[r2SCAN+rVV10 shifted to the HSE06 gap] Ga2Se3 [I41md]: refractive index at long wavelengths = 2.42, electronic permittivity = 5.85, refractive index at 589 nm = 2.57, birefringence at long wavelengths = 0.004, birefringence at 589 nm = 0.024, Abbe number = 12 [experiment: Ga2Se3 (F-43m): refractive index 2.7 (Wemple-DiDomenico fit to the index from reflectance below the gap); Ga2Se3 (phase not stated): electronic permittivity 8.9]
[rev-vdW-DF2] Hf4C3N [P4/mmm], (110)-oriented surface, 9.2 Å thick layer (remark: doubtful: it includes the strain energy of another functional's geometry): surface energy = 2.2 J/m²